{"formula": "NaTaF6", "sg": "#225", "xc": "DFT (r2SCAN)", "volume [Å³ per atom]": 18.2}
{"formula": "K2PdBr4Cl2", "sg": "I4/mmm", "xc": "hybrid DFT (HSE06)", "calculated band gap [eV]": 1.19}
{"formula": "MgZr2ON2", "sg": "#139", "xc": "phonons alone in PBEsol, at 300 K", "mean free path of electrons at 300 K [nm]": 8.8}
{"formula": "LiF", "sg": "Fm-3m", "case": "at 20 GPa", "xc": "PET-OMAD-S (machine-learned potential)", "longitudinal speed of sound in a polycrystal [km/s]": 9.094, "transverse speed of sound in a polycrystal [km/s]": 5.379, "elastic Debye temperature [K]": 944.1, "expt.": "LiF (Fm-3m) at ambient pressure: Debye temperature 732 K (calorimetric, low-temperature limit); LiF (rock salt, Fm-3m) at ambient pressure: longitudinal speed of sound 7.203 km/s (297 K, adiabatic, Hill average from single-crystal constants, resonance), transverse speed of sound 4.301 km/s (295 K, adiabatic, Hill average from single-crystal constants, ultrasonic pulse)"}
{"formula": "MgGeN2", "sg": "R-3m", "xc": "DFT (PBEsol)", "lowest optical phonon at the zone centre (negative if imaginary) [cm⁻¹]": 213.1, "mean electronic relative permittivity": 6.226, "mean lattice thermal conductivity at 300 K [W/(m K)]": 18.56, "lattice thermal conductivity across the c axis at 300 K [W/(m K)]": 20.26, "lattice thermal conductivity along the c axis at 300 K [W/(m K)]": 15.16, "mean lattice thermal conductivity at 300 K with a single isotope of each element [W/(m K)]": 19.52}
{"formula": "Li2TlFeO4", "sg": "#121", "xc": "DFT (r2SCAN)", "net magnetic moment [μB per atom]": 0.00}
{"formula": "half-Heusler ScAuSn", "sg": "#216", "case": "at p = 1 GPa", "xc": "DFT (PBEsol)", "lowest optical phonon at the zone centre (negative if imaginary) [cm⁻¹]": 155.9, "mean lattice thermal conductivity at 300 K [W/(m K)]": 11.96, "mean lattice thermal conductivity at 300 K with a single isotope of each element [W/(m K)]": 12.09, "expt.": "ScAuSn (F-43m) at ambient pressure: thermal conductivity 11 W/(m K) (polycrystal, 295 K, less the electrons' part, flash diffusivity with Dulong-Petit heat capacity)"}
{"formula": "TaRuCo2", "sg": "P4/mmm", "xc": "DFT (PBE)", "density of states within about 0.2 eV of the Fermi level [states/eV per atom]": 1.060, "mean Fermi velocity [10⁵ m/s]": 3.132}
{"formula": "ordered Al0.75Ga0.25As", "sg": "#215", "xc": "DFT (PBEsol)", "longitudinal speed of sound in a polycrystal [km/s]": 5.529, "transverse speed of sound in a polycrystal [km/s]": 3.132, "elastic Debye temperature [K]": 365.3}
{"formula": "ordered IrAl0.5Ga0.5", "sg": "#123", "xc": "DFT (PBE)", "density of states within about 0.4 eV of the Fermi level [states/eV per atom]": 0.283}
{"formula": "ScAu2", "sg": "#139", "xc": "DFT-LDA", "lowest optical phonon at the zone centre (negative if imaginary) [cm⁻¹]": 103.5}
{"formula": "rhombohedral perovskite LaAlO3", "xc": "DFT (r2SCAN)", "density [g/cm³]": 6.52, "energy above competing phases [meV/atom]": -69, "cohesive energy [eV/atom]": 6.82, "expt.": "density 6.532 g/cm³ (perovskite, from unit-cell volume)"}